r2SCAN gives stannite-type Cu2HgSnTe4 a V/N of 30.3 Å³ per atom.

PBE+D4 gives Al (Fm-3m) (+0.75% biaxial strain in the (001) plane) (remark: doubtful: the k-mesh, or the interpolation on it, may be too coarse) a V/N of 16.0 Å³ per atom. As measured, unstrained Al (Fm-3m) has a volume of 16.41 Å³/atom (diffraction).

r²SCAN+rVV10 gives Li2MnO2 (C2) a V/N of 9.9 Å³ per atom. In the lab, Li2MnO2 (P-3m1) shows a volume of 9.38 Å³/atom (diffraction).

r2SCAN gives YbMg(CO3)2 (R-3) a V/N of 10.7 Å³ per atom.

r2SCAN gives TlMgBr3 (P63/mmc) a V/N of 30.2 Å³ per atom.

r²SCAN+U predicts that CuCrF6 (P312) has a V/N of 10.5 Å³ per atom.

r²SCAN+rVV10 gives NaCaN4 (I41/amd) a V/N of 12.5 Å³ per atom.

r²SCAN+rVV10 gives pyrite-type MgSe2 a V/N of 22.3 Å³ per atom.

optB88-vdW gives B3 ZnO a V/N of 12.2 Å³ per atom. In experiments on ZnO (P63mc), the volume is 11.80 Å³/atom (diffraction).

PBE+D3(BJ) predicts that WReS4 (P-6m2) has a V/N of 17.1 Å³ per atom.

PBE predicts that ZnSiS3 (R3c) has a V/N of 17.3 Å³ per atom.

PBE gives CoCuAl3 (P3m1) a V/N of 14.3 Å³ per atom.

LDA gives A15 Nb3Sb (at 9 GPa) a V/N of 17.1 Å³ per atom. Experimentally, Nb3Sb (Pm-3n) at ambient pressure has a volume of 18.19 Å³/atom (diffraction).

r2SCAN gives AgSe (Fm-3m) a V/N of 20.5 Å³ per atom.

r²SCAN+rVV10 gives K5HCl4 (I4/m) a V/N of 29.1 Å³ per atom.

r2SCAN gives YMnTl (P-62m) a V/N of 23.8 Å³ per atom.